Computed values

formula; space group; system; functional; remark; result; experiment
ZnCoP2O7 (010) surface; P2_1/c; Zn termination above Co, from the bulk band edges; HSE06; -; surface ionization potential (IP) 7.24 eV; -
PdAu3Sn6; P3m1; -0.8% isotropic strain within the (0001) plane; r²SCAN; doubtful: the average over energy may be far from the value at the Fermi level itself, and can even change the other way; DOS near EF (about ±0.2 eV) 0.397 states/eV per atom; -
P6_3/mmc Ti2AlC(0001)/R-3 Mo3Te4(10-11) interface; -; -; r2SCAN+rVV10; -; "interface separation energy 2.53 J m-2; shortest nearest-neighbour distance across the interface 2.57 Å; contact potential -0.31 eV"; -
MnTa3B4; Pmm2; -; r²SCAN; -; "mass density 12.42 g/cm^3; ⟨dNN⟩ 2.100 Å; cell parameter a 3.103 Å; lattice parameter b 3.250 Å; unit-cell edge length c 8.501 Å; average nearest-neighbor distance at the 7-coordinate Mn site 2.346 Å"; -
VBiO5; C2/c; -0.75% isotropic strain within the (001) plane; HSE06; -; computed electronic band gap 2.24 eV; -
ordered Cs0.5Rb0.5CuF4; I-4; -; r²SCAN; -; "EFG tensor eigenvalue Vzz for Cs -1.49 ×10²¹ V/m²; quadrupole asymmetry parameter for cesium 0.00; magnitude of e²qQ/h at the Cs site 0.124 MHz; max. NQR freq. (Cs) 0.027 MHz; EFG tensor eigenvalue Vzz for Rb -0.70 ×10²¹ V/m²; quadrupole asymmetry parameter for rubidium 0.00"; -
AgSnGeS4; Imma; -; r²SCAN; -; "mean Ag Bader volume 21.7 Å^3; mean Sn Bader volume 15.1 Å^3; mean Ge Bader volume 13.9 Å^3; mean S Bader volume 25.3 Å^3"; -
KNaRhF6; P312; -; r2SCAN shifted to the HSE06 gap; -; "computed offset of the absorption onset above the band gap 0.02 eV; direct-transition absorption onset at α = 10 × 10⁴ cm⁻¹ 5.22 eV; α_dir(589 nm) 0.00 per μm; η_max of an ideal 0.5 μm thick solar cell (direct transitions only) 3.8 %"; -
Pm-3m ScPt3(100)/C2/m In2Si2O7(110) interface; -; -; r2SCAN+rVV10; this method failed a lab check: work of separation; interface separation energy 2.36 J m-2; -
Al2GeO; I-42d; -; r²SCAN; -; "percentage change in lattice constant a for a volume change of 1% 0.39; percentage change in lattice constant c for a volume change of 1% 0.21"; -
K(NH3)2Br; C2/c; -; r2SCAN + spin-orbit coupling; -; "VB spin splitting 0.00 meV; spin-splitting parameter α of the valence band 0.00 eV Å; SOC-induced conduction-band spin splitting 0.00 meV; spin-splitting parameter α of the conduction band 0.00 eV Å"; -
Rh4BeSi2; Pnma; -; r²SCAN; -; "pressure coefficient dν/dP of the highest optical mode at Γ 3.34 cm⁻¹ per GPa; mode Grüneisen parameter of the highest-frequency zone-center phonon 1.73; dω/dP of the highest Raman-active mode 3.34 cm⁻¹ per GPa; minimum Grüneisen parameter of zone-center modes above 50 cm⁻¹ 1.33; B (hydrostatic compression) 234 GPa; frequency of the highest optical mode at q = 0 neglecting LO–TO splitting 452 cm⁻¹"; -
Co7Pt; Fm-3m; -; r²SCAN; -; "DOS near EF (about ±0.2 eV) 0.820 states/eV per atom; spin polarization around the Fermi energy -66.68 %; maximum site-projected spin moment 1.982 Bohr magnetons"; -
GeSb4S7; P21/m; As on Ge's site, in the growth that favours it most; r2SCAN+rVV10 with HSE06 band edges; -; "formation energy in the +1 charge state with the Fermi level at the valence band maximum -0.41 eV; formation energy in the 0 charge state with the Fermi level at the valence band maximum 1.07 eV; formation energy in the -1 charge state with the Fermi level at the valence band maximum 2.30 eV"; -
B20 PtAl; P213; +1% uniaxial strain along [110]; vdW-DF3-opt1; -; DOS near EF (about ±0.2 eV) 0.214 states/eV per atom; -
perovskite RbUO3; -; -; r2SCAN+U; -; "maximum atomic magnetic moment μ_max 0.94 Bohr magnetons; net magnetization 0.00 T; min(E_non-FM) − EFM -16 meV per magnetic atom"; ordered moment 0.2 μB (for U, roughly, at a low temperature, by neutron diffraction, on a powder)
Y2MoO6; I4_1/acd; -; r²SCAN; -; "mean on-site force constant Φii of Y 221 N/m; mean on-site force constant Φii of Mo 844 N/m; mean on-site force constant Φii of O 225 N/m"; -
PtPd3Al3Si; R3; nickel-on-platinum substitution (Ni_Pt), 1/4 substitution; HSE06; doubtful: it includes the strain energy of another functional's geometry; substitution energy E_sub 1.03 eV; -
BiNiSbO6; P4_2nm; -; HSE06; -; computed electronic band gap 1.39 eV; -
MnCu4Zn5; P4/mmm; -; LDA; -; "DOS near EF (about ±0.2 eV) 0.361 states/eV per atom; spin polarization around the Fermi energy 0.71 %; maximum site-projected spin moment 2.248 Bohr magnetons"; -
Y3Se2S2; C2/m; -; r2SCAN+rVV10; -; "ε1 at 633 nm 3.0; imaginary permittivity ε″ at 633 nm 0.77"; -
ordered Ba0.5Sr0.5O2; C2/m; conduction electrons; r2SCAN + spin-orbit coupling; -; "thermoelectric power (TEP) at 900 K with doping of 1e+18 per cubic centimetre -769 uV/K; thermoelectric power (TEP) at 900 K with doping of 1e+19 per cubic centimetre -570 uV/K; thermoelectric power (TEP) at 900 K with doping of 1e+20 per cubic centimetre -373 uV/K; thermoelectric power (TEP) at 900 K with doping of 1e+21 per cubic centimetre -180 uV/K"; -
Na2PbHfCl8; P2/m; -; HSE06; -; computed electronic band gap 3.57 eV; -
CrHf3Te8; R-3m; -; r2SCAN+rVV10; -; "closest Cr–Te contact distance 2.78 Å; closest Hf–Te contact distance 2.87 Å"; -